* scandium selenite (Sc2(SeO3)3) (space group P6_3/m, no. 176): r2SCAN volume 15.9 Å³/atom; vs experiment: volume = 15.68 Å³/atom (diffraction)
* wurtzite MgS (space group P63mc): r2SCAN volume 22.6 Å³/atom; vs experiment: MgS (Fm-3m): volume = 17.61 Å³/atom (diffraction)
* calcium peroxide (CaO2) (space group C2/c, no. 15), -1.5% biaxial strain in the (001) plane: PET-OMat-S (machine-learned potential) volume 12.5 Å³/atom
* ThTl4Se4 (space group C2/m, no. 12): r2SCAN+rVV10 volume 31.1 Å³/atom
* Al5Co6Mn (space group P-3m1, no. 164): r2SCAN volume 11.4 Å³/atom
* Mn2CaNAs (space group Cmcm, no. 63): r2SCAN (remark: not the ground state; doubtful: it relaxed to a cell whose proportions differ from the given one's by over 8%) volume 15.3 Å³/atom
* ZnHgMg30Se31 (space group Pm, no. 6): r2SCAN+rVV10 volume 20.5 Å³/atom
* Mg2MnGa2V3O19P4HF (space group Pm, no. 6): r2SCAN+U volume 12.1 Å³/atom
* AlRbSe2O8 (space group P-3m1, no. 164), at 16 GPa: SevenNet-l3i5 (machine-learned potential) volume 12.7 Å³/atom
* SrCu2TiS4 (space group I222): r2SCAN volume 21.2 Å³/atom
* Ga2PtZr (space group Cmcm, no. 63): r2SCAN volume 16.8 Å³/atom
* Al2Si2SbP (space group Pc, no. 7), 2 + 2 superlattice: HSE06 volume 23.0 Å³/atom
* BeAg2SiO4 (space group I-4, no. 82): PBEsol volume 11.0 Å³/atom
* Nb2Zr3MoN6 (space group P-6m2, no. 187): r2SCAN+SOC volume 11.2 Å³/atom
* CdAuCuO (space group P4/nmm, no. 129): r2SCAN volume 13.9 Å³/atom
* Ni3SnN (space group Pm-3m), +1.5% biaxial strain in the (111) plane: optB88-vdW volume 12.2 Å³/atom
* W3VSe8 (space group Pmm2, no. 25), -0.5% biaxial strain in the (010) plane: rev-vdW-DF2 volume 20.2 Å³/atom
* Mo3V2H (space group I-4m2, no. 119): r2SCAN volume 12.7 Å³/atom
* Mg2RbCsP2 (space group P4mm, no. 99): MS-PBEl volume 29.8 Å³/atom
* HoSF (space group P4/nmm, no. 129): r2SCAN (remark: doubtful: the run may have ended in a false, metastable or unconverged electronic or spin state) volume 16.1 Å³/atom; vs experiment: volume = 16.11 Å³/atom (diffraction)
* Bi2WO6 (space group Pca21): revPBE+D3 volume 13.8 Å³/atom; vs experiment: volume = 13.53 Å³/atom (296 K, diffraction)
* diyttrium carbide electride: optB88-vdW volume 22.7 Å³/atom; vs experiment: volume = 22.71 Å³/atom (diffraction)
* Cu2ZnSiSe1.5S2.5 (space group Pmn2_1, no. 31), randomly mixed alloy: r2SCAN volume 19.1 Å³/atom
* ZnMg4S4Te (space group I-4, no. 82): PBEsol volume 23.6 Å³/atom
* NiLiSi4O10 (space group P2/c, no. 13): r2SCAN+U volume 13.7 Å³/atom
* VLi2Br4 (space group Cmmm, no. 65): r2SCAN+U volume 23.4 Å³/atom
* ordered InAs0.8Sb0.2 (space group R3m, no. 160): SevenNet-0 (machine-learned potential) volume 31.0 Å³/atom
* TaHfBC (space group Cmcm, no. 63): r2SCAN volume 12.0 Å³/atom
* MoVAs2 (space group P-3m1, no. 164): SCAN+rVV10 volume 15.1 Å³/atom
* Sr4GaON3 (space group Pbca): r2SCAN volume 17.7 Å³/atom; vs experiment: volume = 18.52 Å³/atom (150 K, diffraction)
* Zn6Pd2Pt (space group C2/m, no. 12): HSE06 volume 14.3 Å³/atom
* SnTi3Zr2Ra6O18 (space group P-3m1, no. 164): HSE06 volume 13.9 Å³/atom